β-boracite (Mg3B7O13Cl) by DFT (r2SCAN) -> volume 9.1 Å³/atom; vs lab value: volume = 9.23 Å³/atom (diffraction)
In5S5Br in Pmn2_1 by DFT (r2SCAN) -> largest longitudinal e 0.29 C/m², largest longitudinal d 6.6 pC/N, largest shear d 6.1 pC/N, size of hydrostatic d 7.6 pC/N, largest longitudinal g 39.2 mV m/N, largest thickness coupling k2 1.3 %
Ga2Pt2Ca3 in Pbcm by r²SCAN, for the best-conducting or the mean polarisation (remark: above a zero of ε1 at 3.75 eV that is too damped to count) -> energy of the lowest plasmon for the best-conducting or the mean polarisation 12.12 eV
ThP2S6 in P4_2/m by r²SCAN+rVV10 -> vibrational free energy (50 K) 49 meV/atom, vibrational free energy (100 K) 45 meV/atom, vibrational free energy (200 K) 29 meV/atom, vibrational free energy (298 K) 5 meV/atom, vibrational free energy (600 K) -110 meV/atom, vibrational free energy (1000 K) -319 meV/atom
IrMnZrHf in F-43m, neutral point defect Vac_Mn, Mn-rich by DFT (r2SCAN) -> unrelaxed formation energy 0.08 eV, change of net moment 0.0 μB
Hg3OsSc4 in P4/mmm by DFT (r2SCAN) -> resistivity times mean free path along worst axis 14.1 ×10⁻¹⁶ Ω m²
Pb2BaS3 in Immm by r²SCAN shifted to the HSE06 gap + SOC -> calculated onset above band gap 0.06 eV, onset of direct absorption at 10 per μm 1.96 eV, direct absorption at 589 nm 16 per μm, efficiency of an ideal solar cell 0.5 μm thick by direct absorption 29.6 %
In3Ga3SeS2Te3 in P1 by r²SCAN+D3(BJ) -> calculated smallest direct gap 1.422 eV
Mo2WTa in Imm2, (010) surface plane, 9.0 Å film by DFT (r2SCAN) -> density of states within about 0.2 eV of the Fermi level 0.661 states/eV per atom
ThNi4Cd in F-43m by DFT (r2SCAN) -> states at the Fermi level per eV per atom of its element (Th 6d) 0.11, states at the Fermi level per eV per atom of its element (Th 5f) 0.077, states at the Fermi level per eV per atom of its element (Ni 3d) 0.47, states at the Fermi level per eV per atom of its element (Cd 4d) 0.004
NbTiSc2N4 in P2/m by DFT (r2SCAN) -> colour CIELAB (L*) 78, colour CIELAB (a*) 7, colour CIELAB (b*) 41, colour CIELAB (C*) 41
MgHgCd2S4 in I-42m by hybrid DFT (HSE06) -> calculated least direct gap 2.21 eV, calculated band gap with spin-orbit coupling 2.20 eV, calculated least direct gap with spin-orbit coupling 2.20 eV
crystalline AlMo on amorphous Al2O3 by DFT (r2SCAN) (remark: a learned potential made the glass) -> work function of the parted electrode 4.447 eV, unrelaxed work of separation 1.909 J/m²
calcium diiodide (CaI2) in P-3m1 by r²SCAN+rVV10 -> electron mass (in the ab plane) 0.56 m_e, electron mass (along c) 2.9 m_e
Cd3Sb2 in P-3m1, on the lattice of In3Sb2 by DFT-LDA -> density of states within about 0.2 eV of the Fermi level 0.488 states/eV per atom
Cd3TeSe2 in Imm2 by r²SCAN+rVV10 -> volume 30.3 Å³/atom